Simulation summary

[DFT-r2SCAN] magnesium oxide (MgO) (space group P63mc): vib. entropy (50 K) = 0.8 J/(mol K), vib. entropy (100 K) = 4.4 J/(mol K), vib. entropy (200 K) = 16.6 J/(mol K), vib. entropy (298 K) = 29.0 J/(mol K), vib. entropy (600 K) = 58.0 J/(mol K), vib. entropy (1000 K) = 82.2 J/(mol K); vs expt.: MgO (Fm-3m): standard entropy 27 J/(mol K) (298.15 K, evaluated compilation)
[r2SCAN, harmonic, at constant volume] nickel boride (Ni2B) (space group I4/mcm): Cv (r2SCAN, harmonic, T = 298 K) = 61.5 J/(mol K); vs expt.: heat capacity 63.6 J/(mol K) (298 K)
[PBEsol+DMFT] Mo2Au (space group I4/mmm), at 20 GPa: γ = 5.340 mJ/(mol K²)
[DFT-r2SCAN] YPd2Cu2Ag (space group Imm2): formation energy relative to the convex hull = 0.0 meV atom⁻¹, cohesive energy = 4.32 eV/atom, N(EF) = 0.26 per eV per atom, Sommerfeld constant without mass enhancement = 3.66 mJ/(mol K²), D_calc = 9.19 g cm⁻³
[DFT-r2SCAN] intermetallic CaMn2Al9 (space group P6/mmm): formation energy relative to the convex hull = 88 meV atom⁻¹, cohesive energy = 3.56 eV/atom, N(EF) = 0.20 per eV per atom, Sommerfeld constant without mass enhancement = 5.5 mJ/(mol K²), D_calc = 3.29 g cm⁻³
[DFT-r2SCAN] intermetallic CaLa6Mg5 (space group Cmmm): formation energy relative to the convex hull = 26 meV atom⁻¹, cohesive energy = 2.93 eV/atom, N(EF) = 1.02 per eV per atom, Sommerfeld constant without mass enhancement = 28.8 mJ/(mol K²), D_calc = 4.21 g cm⁻³
[DFT-r2SCAN] intermetallic TaV2W3Mo6 (space group Cmmm): formation energy relative to the convex hull = 54 meV atom⁻¹, cohesive energy = 6.32 eV/atom, N(EF) = 0.41 per eV per atom, Sommerfeld constant without mass enhancement = 11.5 mJ/(mol K²), D_calc = 12.6 g cm⁻³, E_form (SOC) = -0.066 eV/atom
[DFT-r2SCAN] intermetallic Pd5Ag2Au4 (space group P-1): formation energy relative to the convex hull = 0.0 meV atom⁻¹, cohesive energy = 3.74 eV/atom, N(EF) = 0.33 per eV per atom, Sommerfeld constant without mass enhancement = 8.7 mJ/(mol K²), D_calc = 14.29 g cm⁻³, E_form (SOC) = -0.119 eV/atom
[DFT-r2SCAN] chlorothionite (Cl2CuK2O4S): Cv (T = 50 K) = 67 J/(mol K), Cv (T = 100 K) = 124 J/(mol K), Cv (T = 200 K) = 172 J/(mol K), Cv (T = 298 K) = 196 J/(mol K), Cv (T = 600 K) = 228 J/(mol K), Cv (T = 1000 K) = 241 J/(mol K)
[DFT-PBEsol] SrBrCl (space group F-43m): direction-averaged CLTE at 300 K = 25.27 ppm/°C, overall Grueneisen parameter (T = 300 K) = 1.956, heat capacity at 300 K under constant pressure = 76.14 J/(mol K), entropy at 298.15 K = 129.27 J/(mol K)
[DFT-r2SCAN] ordered BaMg0.5Zn2.5 (space group P1): formation energy relative to the convex hull = 54 meV atom⁻¹, cohesive energy = 1.81 eV/atom, N(EF) = 0.48 per eV per atom, Sommerfeld constant without mass enhancement = 4.52 mJ/(mol K²), D_calc = 5.18 g cm⁻³
[DFT-r2SCAN] intermetallic MgPd3Sn (space group C2/c): formation energy relative to the convex hull = 33 meV atom⁻¹, cohesive energy = 4.06 eV/atom, N(EF) = 0.31 per eV per atom, Sommerfeld constant without mass enhancement = 3.70 mJ/(mol K²), D_calc = 9.43 g cm⁻³, E_form (SOC) = -0.603 eV/atom
[DFT-r2SCAN] lithium silicide (Li2Si) (space group R-3m): formation energy relative to the convex hull = 37 meV atom⁻¹, cohesive energy = 2.84 eV/atom, N(EF) = 0.17 per eV per atom, Sommerfeld constant without mass enhancement = 1.20 mJ/(mol K²), D_calc = 1.38 g cm⁻³; vs expt.: Li2Si (C2/m): density 1.364 g/cm³
[DFT-r2SCAN] intermetallic Rh5Pt6In (space group Cmmm): formation energy relative to the convex hull = 44 meV atom⁻¹, cohesive energy = 5.42 eV/atom, N(EF) = 1.21 per eV per atom, Sommerfeld constant without mass enhancement = 34.3 mJ/(mol K²), D_calc = 16.56 g cm⁻³, E_form (SOC) = -0.116 eV/atom
[PBEsol+DMFT] intermetallic NiCuAl2 (space group P3m1): γ = 4.320 mJ/(mol K²)
[PBEsol+DMFT] HNiS2 (space group Pmn21): γ = 3.456 mJ/(mol K²)
[PET-MAD, harmonic, at constant volume, on a structure that the potential relaxed and DFT didn't] calcium yttrium antimonide (Ca3Y2Sb4) (space group P41212): lattice specific heat Cv at 298 K (harmonic phonons, ML potential) = 216.9 J/(mol K)
[DFT-r2SCAN] yttrium silver silicide (YAgSi) (space group P21/m): formation energy relative to the convex hull = 0.0 meV atom⁻¹, cohesive energy = 4.52 eV/atom, N(EF) = 0.09 per eV per atom, Sommerfeld constant without mass enhancement = 0.63 mJ/(mol K²), D_calc = 6.23 g cm⁻³
[r2SCAN+rVV10] gold bismuth antimonide (Au2BiSb) (space group R-3m): formation energy relative to the convex hull = 31 meV atom⁻¹, cohesive energy = 3.24 eV/atom, N(EF) = 0.43 per eV per atom, Sommerfeld constant without mass enhancement = 4.08 mJ/(mol K²), D_calc = 12.6 g cm⁻³, E_form (SOC) = 0.027 eV/atom
[DFT-r2SCAN] Sc4Sb2AsTe (space group P2/m): formation energy relative to the convex hull = 47 meV atom⁻¹, cohesive energy = 4.58 eV/atom, N(EF) = 0.29 per eV per atom, Sommerfeld constant without mass enhancement = 5.36 mJ/(mol K²), D_calc = 5.38 g cm⁻³, E_form (SOC) = -1.286 eV/atom
[DFT-r2SCAN] lead titanium oxide (PbTi2O6) (space group C2/m): Cv (T = 50 K) = 24.3 J/(mol K), Cv (T = 100 K) = 67.5 J/(mol K), Cv (T = 200 K) = 135.0 J/(mol K), Cv (T = 298 K) = 171.0 J/(mol K), Cv (T = 600 K) = 207.9 J/(mol K), Cv (T = 1000 K) = 217.8 J/(mol K)
[DFT-r2SCAN] cadmium oxide (CdO) (space group P63/mmc): Cv (T = 50 K) = 11.8 J/(mol K), Cv (T = 100 K) = 23.6 J/(mol K), Cv (T = 200 K) = 37.6 J/(mol K), Cv (T = 298 K) = 43.4 J/(mol K), Cv (T = 600 K) = 48.0 J/(mol K), Cv (T = 1000 K) = 49.2 J/(mol K); vs expt.: CdO (B1, Fm-3m): heat capacity 43.43 J/(mol K) (298 K)
[DFT-r2SCAN] ruthenium aluminum silicide (Ru6Al5Si) (space group Cmmm): formation energy relative to the convex hull = 0.0 meV atom⁻¹, cohesive energy = 5.78 eV/atom, N(EF) = 0.69 per eV per atom, Sommerfeld constant without mass enhancement = 19.3 mJ/(mol K²), D_calc = 8.15 g cm⁻³
[PBEsol+DMFT] barium vanadium sulfide (BaVS3) (space group Cmc21): γ = 26.935 mJ/(mol K²)
[DFT-r2SCAN] intermetallic La2Ag3ZnSn4 (space group P-4m2): formation energy relative to the convex hull = 25 meV atom⁻¹, cohesive energy = 3.56 eV/atom, N(EF) = 0.28 per eV per atom, Sommerfeld constant without mass enhancement = 6.7 mJ/(mol K²), D_calc = 7.79 g cm⁻³, E_form (SOC) = -0.460 eV/atom
[PBEsol+DMFT] BaMoSbO6 (space group P312), (11-20) surface, 5.4 Å film: γ = 13.374 mJ/(mol K²)
[DFT-r2SCAN] Sr2Rh2O7 (space group Fd-3m): formation energy relative to the convex hull = 79 meV atom⁻¹, cohesive energy = 4.73 eV/atom, N(EF) = 0.54 per eV per atom, Sommerfeld constant without mass enhancement = 14.0 mJ/(mol K²), D_calc = 5.76 g cm⁻³
[r2SCAN+rVV10] ordered Ga0.75Al0.25Se (space group P63mc): Cv (T = 50 K) = 15.4 J/(mol K), Cv (T = 100 K) = 30.4 J/(mol K), Cv (T = 200 K) = 42.6 J/(mol K), Cv (T = 298 K) = 46.2 J/(mol K), Cv (T = 600 K) = 49.0 J/(mol K), Cv (T = 1000 K) = 49.6 J/(mol K)
[r2SCAN+rVV10] barium silver gold bromide (BaAg2AuBr8) (space group P-1): formation energy relative to the convex hull = 58 meV atom⁻¹, cohesive energy = 2.82 eV/atom, N(EF) = 0.29 per eV per atom, Sommerfeld constant without mass enhancement = 8.2 mJ/(mol K²), D_calc = 5.33 g cm⁻³, E_form (SOC) = -0.804 eV/atom
[DFT-r2SCAN] intermetallic Ca2Zn3Al6 (space group P-62m): formation energy relative to the convex hull = 25 meV atom⁻¹, cohesive energy = 3.01 eV/atom, N(EF) = 0.31 per eV per atom, Sommerfeld constant without mass enhancement = 7.9 mJ/(mol K²), D_calc = 3.37 g cm⁻³
[DFT-r2SCAN] Ti4Ni3Zn (space group R-3m): formation energy relative to the convex hull = 66 meV atom⁻¹, cohesive energy = 4.57 eV/atom, N(EF) = 0.89 per eV per atom, Sommerfeld constant without mass enhancement = 16.88 mJ/(mol K²), D_calc = 6.48 g cm⁻³
[DFT-r2SCAN] intermetallic Y2Ag5Al5 (space group Pmmm): formation energy relative to the convex hull = 0.0 meV atom⁻¹, cohesive energy = 3.73 eV/atom, N(EF) = 0.28 per eV per atom, Sommerfeld constant without mass enhancement = 8.0 mJ/(mol K²), D_calc = 6.27 g cm⁻³